Computed values

According to r2SCAN, SrMgGe in P4/nmm (remark: without LO-TO splitting) has an ω_max(Γ) of 278 1/cm. At the r2SCAN level, tetragonal ZnGa2GeN4 in I-42m (remark: without LO-TO splitting) shows an ω_max(Γ) of 734 1/cm. According to PET-MAD-S 1.6 (machine-learned potential), MgY3N in Pm-3m (remark: without LO-TO splitting) has an ω_max(Γ) of 337 1/cm. At the PBEsol level, tetragonal Cs2AsCl5 in I4mm (at the lattice parameters of Fr2AsCl5) (remark: without LO-TO splitting) shows an ω_max(Γ) of 360 1/cm. According to r2SCAN+rVV10, vacancy-ordered double perovskite cesium chlorostannate in Fm-3m (remark: without LO-TO splitting) has an ω_max(Γ) of 302 1/cm. In experiments on Cs2SnCl6 (Fm-3m), the highest zone-centre phonon is 308 cm⁻¹ (vacancy-ordered double perovskite, powder, Raman spectroscopy). At the PBEsol level, rhombohedral Pb3ZnS3Te in R3m (remark: without LO-TO splitting) shows an ω_max(Γ) of 294 1/cm. At the r2SCAN level, orthorhombic PtGeS in Pca2_1 (remark: without LO-TO splitting) shows an ω_max(Γ) of 364 1/cm. At the r2SCAN+U level, monoclinic NiGa2CrO6 in C2/c (remark: without LO-TO splitting) shows an ω_max(Γ) of 752 1/cm. According to PBEsol, YAu2Si2 in I4/mmm (+4.5% shear strain between [110] and [001]) (remark: without LO-TO splitting) has an ω_max(Γ) of 488 1/cm. According to r2SCAN+D3(BJ), monoclinic InSe (indium(II) selenide) in C2/m ((100)-plane biaxial strain: +0.75%) (remark: doubtful: it relaxed to a cell whose proportions differ from the given one's by over 8%; without LO-TO splitting) has an ω_max(Γ) of 221 1/cm. When unstrained InSe (gamma (layered), R3m) is measured, the highest zone-centre phonon is 227 cm⁻¹ (Raman). According to PBEsol, tetragonal CaGeP2 in I-42d (remark: without LO-TO splitting) has an ω_max(Γ) of 399 1/cm. According to HSE06, monoclinic In2AlGaP2Sb2 in Cm ((010)-plane biaxial strain: -0.8%) (remark: without LO-TO splitting) has an ω_max(Γ) of 370 1/cm. According to r2SCAN, LiInS2 in P-4m2 (remark: without LO-TO splitting) has an ω_max(Γ) of 369 1/cm. Experimentally, LiInS2 (Pna21) has a highest zone-centre phonon of 400.4 cm⁻¹ (single crystal, polarized infrared reflectivity fit). At the SevenNet-l3i5 (machine-learned potential) level, tetragonal Ag2Cu5 in I4/mmm (relaxed from I4/mmm) (remark: without LO-TO splitting) shows an ω_max(Γ) of 233 1/cm. According to r2SCAN, Ta4Rh5Sb5 in I-4 (remark: without LO-TO splitting) has an ω_max(Γ) of 240 1/cm. According to r2SCAN, CaMg2Bi2 in P-3m1 (-1.5% biaxial strain in the (0001) plane) (remark: without LO-TO splitting) has an ω_max(Γ) of 243 1/cm. According to r2SCAN, cubic LaPd3S4 in Pm-3n (remark: without LO-TO splitting) has an ω_max(Γ) of 343 1/cm. According to r2SCAN, monoclinic ZnSiPSb in Cc ((001)-plane biaxial strain: +1.5%) (remark: without LO-TO splitting) has an ω_max(Γ) of 450 1/cm. According to MACE-MPA-0 (machine-learned potential), cubic MgMnCuPt in F-43m (remark: not the ground state; without LO-TO splitting) has an ω_max(Γ) of 288 1/cm. According to r2SCAN, tetragonal BaSrCu2Se2F2 in P4mm (remark: without LO-TO splitting) has an ω_max(Γ) of 284 1/cm. At the r2SCAN level, low-temperature Ag7PS6 argyrodite (remark: without LO-TO splitting) shows an ω_max(Γ) of 526 1/cm. At the r2SCAN+U level, triclinic Ag2CrF6 in P-1 (remark: without LO-TO splitting) shows an ω_max(Γ) of 554 1/cm. According to r2SCAN, elemental silicon-III (at 1.5 gigapascals) (remark: without LO-TO splitting) has an ω_max(Γ) of 468 1/cm. As measured, Si (diamond cubic, Fd-3m) at ambient pressure has a highest zone-centre phonon of 520 cm⁻¹ (single crystal, micro-Raman). At the r2SCAN+U level, Ba2Mn(BO3)2 in C2/m (remark: without LO-TO splitting) shows an ω_max(Γ) of 1219 1/cm.